compound  space group  case  functional  remark  result  measured
C18H14MnN8O4  P-1  -  r²SCAN+rVV10  -  maximum phonon wavenumber 3535 cm⁻¹; highest LO phonon frequency at Γ 3535 cm⁻¹; mean phonon frequency 990 cm⁻¹; Debye temperature from the mean lattice vibrational frequency 1900 K; widest gap in the phonon density of states 735 cm⁻¹; vibrational zero-point energy 184.2 meV/atom  -
RbKBa$_5$MgFe$_4$W$_2$O$_{19}$  P6$_3$mc, No. 186  -  HSE06  -  computed band gap E$_g$ 3.13 eV  -
Chevrel-phase TmMo$_6$S$_8$  -  inner-shell 3d electrons of Tm atoms, reference: thulium, in space group 194  r2SCAN  -  core-level ΔE$_b$ 2.13 eV; initial-state contribution to the core-level shift 1.40 eV; final-state contribution to the CLS 0.73 eV  -
MnFe3PtPd  Pmm2  -  r2SCAN  -  net magnetic moment μ 2.27 μB per atom  -
In5GaSe3S3  Cm  -  optPBE-vdW  -  average electron effective mass 0.14 m0  -
Y3C2  P-3m1  -  rev-vdW-DF2  -  sliding energy barrier 4.33 meV/Å²; interlayer sliding barrier (at the harder gap if there are two) 4.33 meV/Å²  -
LiTlPu$_2$O$_8$  Cmmm, No. 65  -  r2SCAN  -  m*$_h$,∥c 2.1 m0; effective hole mass parallel to a 33 m0; hole effective mass along the b axis 33 m0  -
gamma-tin(II) fluoride  P4$_1$2$_1$2, No. 92  hole carriers  HSE06 with spin–orbit coupling  -  peak thermoelectric power factor per relaxation time at 300 K 4.6 ×10¹⁰ W/(m K² s); peak thermoelectric power factor per relaxation time at 600 K 13 ×10¹⁰ W/(m K² s); peak thermoelectric power factor per relaxation time at 900 K 22 ×10¹⁰ W/(m K² s)  -
Zr$_6$GeP$_2$  P$\bar{6}$2m, No. 189  -  r2SCAN  -  mean imaginary part of the interband dielectric function from 800 to 2500 nm 36  -
AuTi$_4$S$_8$  F$\bar{4}$3m, No. 216  -  r2SCAN  -  E$_{form}$ -1.33 eV atom⁻¹  -
ZnMg$_4$Se$_2$Te$_3$  C2/m, No. 12  -  HSE06  -  computed band gap E$_g$ 1.23 eV  -
K$_2$HfH$_6$  P$\bar{6}$2m, No. 189  scandium incorporated on the hafnium sublattice (ScHf)  HSE06  -  E(-1/+1) - E$_{VBM}$ 2.38 eV; E$_{CBM}$ - E(-1/+1) 2.50 eV  -
Ru$_3$AlSi$_2$  P4/mmm, No. 123  -  r2SCAN  -  computed band gap E$_g$ 0.00 eV  -
RbTi2(PO4)3  R-3c  -  revTPSS  -  lattice parameter a 8.397 Å; unit cell dimension c 23.709 Å  a = 8.35, c = 23.43 Å (rhombohedral)
In$_{0.8125}$Ga$_{0.1875}$As$_{0.3125}$P$_{0.6875}$–In$_{0.6875}$Ga$_{0.3125}$As$_{0.5}$P$_{0.5}$ heterointerface on a (001) InP substrate  -  -  HSE06 with spin–orbit coupling  -  electron barrier from In$_{0.8125}$Ga$_{0.1875}$As$_{0.3125}$P$_{0.6875}$ into In$_{0.6875}$Ga$_{0.3125}$As$_{0.5}$P$_{0.5}$ -0.0497 eV; hole barrier from In$_{0.8125}$Ga$_{0.1875}$As$_{0.3125}$P$_{0.6875}$ into In$_{0.6875}$Ga$_{0.3125}$As$_{0.5}$P$_{0.5}$ -0.102 eV; computed E$_g$(In$_{0.8125}$Ga$_{0.1875}$As$_{0.3125}$P$_{0.6875}$) 1.10 eV; computed E$_g$(In$_{0.6875}$Ga$_{0.3125}$As$_{0.5}$P$_{0.5}$) 0.945 eV  -
titanium disilicide (021) (Cmcm) on top of hexagonal magnesium telluride (10$\bar{1}$0)  -  -  r²SCAN+rVV10  this method failed a lab check: work of separation  work of interfacial separation 0.66 J/m²  -
HgMg3S3Te  R3m  -  r2SCAN  -  mean atomic volume 25.7 A^3/atom  -
MnPtIrO6  P-31c  -  r2SCAN  -  T$_C$ 562 K; mean-field ordering temperature 661 K; Θ$_{CW}$ 661 K; magnon bandwidth W 133 meV  -
Zr$_6$NiAu$_2$  P$\bar{6}$2m, No. 189  -  r2SCAN  -  principal component of the electric field gradient at the nickel site 7.93 ×10²¹ V/m²; asymmetry parameter of the electric field gradient at Ni 0.00; size of the Ni NMR quadrupolar coupling C$_Q$ 31.1 MHz; highest nuclear quadrupole resonance frequency of nickel 15.5 MHz  -
Ag2InBS4  I-4  Co on In's site, in the growth that favours it most  r²SCAN with HSE06 band edges  -  formation energy in the +2 charge state with the Fermi level at the valence band maximum 0.82 eV; formation energy in the 0 charge state with the Fermi level at the valence band maximum 0.46 eV; formation energy in the -1 charge state with the Fermi level at the valence band maximum 1.29 eV; formation energy in the -2 charge state with the Fermi level at the valence band maximum 3.94 eV  -
Ca$_2$Cu$_2$Ge  C2/c, No. 15  -  r2SCAN  -  PDOS(E$_F$) of calcium 3d orbitals per eV per atom of Ca 0.27; PDOS(E$_F$) of copper 3d orbitals per eV per atom of Cu 0.041; PDOS(E$_F$) of germanium 4s orbitals per eV per atom of Ge 0.018; PDOS(E$_F$) of germanium 4p orbitals per eV per atom of Ge 0.16  -
HZO (HfZrO$_4$)  P2$_1$, No. 4  sulfur incorporated on the oxygen sublattice (SO), site 2a at 0.43 0.14 0.37  DD-RSH-CAM  further charges may be stable  E(+2/+4) - E$_{VBM}$ 2.12 eV; E$_{CBM}$ - E(+2/+4) 4.61 eV; E(0/+2) - E$_{VBM}$ 2.68 eV; E$_{CBM}$ - E(0/+2) 4.06 eV; acceptor ionization energy (-1/0) 5.99 eV; E$_{CBM}$ - E(-1/0) 0.75 eV  -
ScNiAl5  P4/mmm  -  r2SCAN  -  ε$_2$^inter(3 eV) 19; ε$_2$^inter(5 eV) 8.9  -
tantalum mononitride (TaN)  Pm$\bar{3}$m, No. 221  -  PBEsol  -  bulk modulus B$_0$ 297 GPa  TaN (P-6m2): bulk modulus = 369 GPa (powder, synchrotron XRD in a diamond anvil cell to 41 GPa)